Ba$_{3}$AuAs (#12) / HSE06 / calculated energy gap: 0.00 eV
CsNaS (#129) / r²SCAN+rVV10 / calculated energy gap: 2.97 eV
YInO3 (Pnma) / HSE06 / calculated energy gap: 4.28 eV; vs observed: YInO3 (P63cm): band gap 3.8 eV (powder, diffuse reflectance edge)
TlFeNpO6 (P-31c) / r2SCAN / calculated energy gap: 1.09 eV
β-Cu2HgI4 (I-42m) / WC / calculated energy gap: 0.69 eV; vs observed: Cu2HgI4 (I-42m): band gap 1.96 eV (film, optical measurement)
LiScAuAl (#216) / r2SCAN / calculated energy gap: 0.50 eV
CsBaGaCl$_{6}$ (#149) / N12-SX / calculated energy gap: 5.03 eV
Ba$_{2}$ZrTiO$_{6}$ (#225) / HSE06 / calculated energy gap: 3.87 eV; vs observed: Ba2ZrTiO6 (alloy, Pm-3m): band gap 3.3 eV (diffuse reflectance)
Pb3Ge5Se2Te6 (Cm), +0.5% uniaxial strain along [100] / r2SCAN / calculated energy gap: 0.56 eV
FrAgCu$_{2}$Cl$_{4}$ (#23) / HSE06 / calculated energy gap: 3.56 eV
orthorhombic LiMnO$_{2}$ / HSE06 / calculated energy gap: 3.31 eV
Mg$_{2}$Nb$_{2}$O$_{7}$ (#15) / HSE06 / calculated energy gap: 4.92 eV
Ba$_{9}$Sn$_{11}$O$_{30}$ (#1) / HSE06 / calculated energy gap: 1.95 eV
monoclinic strontium cobalt tungstate / r²SCAN+U / calculated energy gap: 2.64 eV
Cs$_{3}$KTc$_{2}$O$_{8}$ (#12) / HSE06 / calculated energy gap: 1.56 eV
YNi6Ge6 (P6/mmm), (10-11) surface, 3.8 Å film / r²SCAN+rVV10 / calculated energy gap: 0.00 eV
CsRbUO4 (I4mm) / r2SCAN / calculated energy gap: 2.11 eV
ZrNBr (#129), on the lattice of ThNBr / HSE06 / calculated energy gap: 1.83 eV
MgTi$_{0.875}$Ge$_{0.125}$O$_{3}$ (#148), chemically disordered alloy / HSE06 / calculated energy gap: 5.28 eV
PbGe$_{2}$Si$_{5}$ (#25), at 2 GPa / TASK / calculated energy gap: 0.20 eV
K5Na3I8 (R-3m) / r²SCAN+rVV10 / calculated energy gap: 4.43 eV
K3PmDy2O6 (C2/m) / r2SCAN (remark: 4f levels left out) / calculated energy gap: 4.35 eV
La2InGa2 (C2/m) / r2SCAN / calculated energy gap: 0.00 eV
Au$_{7}$Ni$_{2}$ (#162), -1.5% uniaxial strain along [1-100] / r²SCAN+rVV10+SOC / calculated energy gap: 0.00 eV